Simulation summary

DFT (r2SCAN) gives Sc4MgC2Sb (P-6m2) a field gradient Vzz (Mg) of -1.22 ×10²¹ V/m², a field gradient's asymmetry (Mg) of 0.00, a quadrupole coupling size (Mg) of 5.87 MHz, a highest NQR line (Mg) of 1.76 MHz, a field gradient Vzz (C) of 0.52 ×10²¹ V/m² and a field gradient's asymmetry (C) of 0.00. r²SCAN+rVV10 predicts that Ba2SiS4 (P21/c) has an electron density of states mass of 3.7 m_e, an effective density of conduction states at 300 K of 1.8e+20 per cm³, a distance to the next conduction band of 0.00 eV, a hole mass of 2.3 m_e, a hole density of states mass of 8.3 m_e and an effective density of valence states at 300 K of 6e+20 per cm³. r²SCAN+rVV10 gives MgLa$_3$N (Cmmm, No. 65) a reflectance (450 nm) of 50 %, a reflectance (550 nm) of 56 %, a reflectance (633 nm) of 60 % and a reflectance (650 nm) of 61 %. DFT (PBEsol) gives Pd$_4$VTa$_5$ (Cmmm, No. 65) (remark: doubtful: it relaxed to a cell whose proportions differ from the given one's by over 8%) an energy of formation of -0.29 eV/atom. HSE06+SOC predicts that an In$_{0.1875}$Al$_{0.3125}$Ga$_{0.5}$As/In$_{0.0625}$Ga$_{0.9375}$As$_{0.9375}$P$_{0.0625}$ heterostructure on GaAs(001) has an electron barrier from the first layer into the second of -0.201 eV, a hole barrier from the first layer into the second of -0.102 eV, a calculated first layer's gap of 1.550 eV and a calculated second layer's gap of 1.247 eV. HSEsol predicts that Mg3CdS4 (P-43m) has a calculated least direct gap of 3.73 eV, a calculated band gap with spin-orbit coupling of 3.70 eV, a density of 2.85 g/cm³ and an energy above competing phases of 47 meV/atom. DFT (r2SCAN) predicts that In$_2$Mg$_2$LaBa (P$\bar{3}$m1, No. 164) has a mean interband ε2 from 800 to 2500 nm of 22. DFT (r2SCAN) predicts that a randomly mixed alloy of Ru$_{0.75}$Mn$_{0.25}$Si (P2$_1$3, No. 198) has an energy of formation of -0.58 eV/atom. DFT (r2SCAN) predicts that Zr2FeNiSb2 (R3m) has a mean phonon frequency (Zr) of 180 cm-1, a mean phonon frequency (Fe) of 236 cm-1, a mean phonon frequency (Ni) of 191 cm-1 and a mean phonon frequency (Sb) of 154 cm-1. DFT (PBEsol) predicts that the (1 0 0) face of Ti$_3$MgN$_4$ (Pm$\bar{3}$m, No. 221) has a surface energy of 1.37 J/m2. r²SCAN+rVV10 predicts that chalcopyrite InAlAs2 (I-42d) (remark: without LO-TO splitting) has a top optical phonon of 360 cm-1. r²SCAN0 predicts that Mg$_{16}$Ca$_7$LiF$_{48}$ (P1, No. 1) (remark: the magnetic order is undecided) has a net moment of 0.01 μB/atom. DD-r²SCANH with spin-orbit coupling predicts that Zr3GeO8 (P-43m) has a calculated band gap of 6.42 eV. r²SCAN+rVV10 gives PdMgKCl$_6$ (C2, No. 5) a nearest neighbours (Pd–Cl) of 2.33 Å, a nearest neighbours (Mg–Cl) of 2.43 Å and a nearest neighbours (K–Cl) of 3.06 Å. r²SCAN+rVV10 predicts that HoTeI (Pmmn, No. 59) has a hole mass (along a) of 0.25 m_e, a hole mass (along b) of 0.56 m_e and a hole mass (along c) of 40 m_e. r²SCAN+rVV10 with HSE06 band edges gives GaS (0001) on top of cubic HfO$_2$ (111) a valence offset (film less substrate) of 1.22 eV and a conduction offset (film less substrate) of -1.93 eV. DFT (r2SCAN) predicts that TiCo3Pt5 (Imm2) has a net moment of 0.68 μB/atom. DFT (r2SCAN) predicts that PdSc$_2$Si (Amm2, No. 38) has an energy of formation of -0.86 eV/atom. DFT (r2SCAN) predicts that Sc$_2$TeO$_6$ (P321, No. 150) has a bulk modulus of 168 GPa. DFT (r2SCAN) gives Cu$_2$Pd$_5$Ti$_5$ (C2/m, No. 12) a resistivity times mean free path along worst axis of 57.6 ×10⁻¹⁶ Ω m². HLE17 gives 1T-NbS$_2$ (P$\bar{3}$m1, No. 164) (under 1 GPa pressure) a calculated band gap of 0.00 eV. When NbS2 (2H, P63/mmc) at ambient pressure is measured, the band gap is 0 eV (a metal, no gap). DFT (r2SCAN) gives NbIr4Al3 (P4/mmm) a states at the Fermi level per eV per atom of its element (Nb 4d) of 0.65, a states at the Fermi level per eV per atom of its element (Ir 5d) of 0.18 and a states at the Fermi level per eV per atom of its element (Al 3p) of 0.066. DFT (r2SCAN) gives Sc5ZrIn3 (P63/mcm) a volume of 22.9 Å³/atom. DFT (r2SCAN) predicts that PtFe (C2/m, No. 12) has a shear modulus of 61.2 GPa, a Young's modulus of 167 GPa, a Poisson ratio of 0.36, a density of 14.9 g/cm³, a hydrostatic bulk modulus of 195 GPa and a universal anisotropy index of 2.4. Experiment gives PtFe (P4/mmm) a shear modulus of 90.5 GPa (293 K, electromagnetic acoustic resonance), a Young's modulus of 237.2 GPa (293 K, electromagnetic acoustic resonance), a Poisson's ratio of 0.31 (293 K, electromagnetic acoustic resonance) and a bulk modulus of 208.1 GPa (293 K, electromagnetic acoustic resonance). Experiment gives PtFe (P4/mmm) a density of 15.5 g/cm³ (equiatomic permanent-magnet alloy).